Computed values

Experiment gives O6Sb2Zn (P42/mnm) a band gap of 3.31 eV (single crystal, 295 K, UV-vis absorption edge). Within HSE06, O₆Sb₂Zn (C2/m) is found to have a calculated band gap of 2.46 eV.
The neutral point defect Al_P (site 5 of 6) in AlIn₆P₆Sb (R3m) (42-atom cell) was studied in MS-PBEl (remark: doubtful: the moment doesn't fit the electron count, so bands are partly filled on this k-mesh), where its net spin moment of the cell equals 1.111 μB and its largest spin moment on one atom equals 0.085 μB.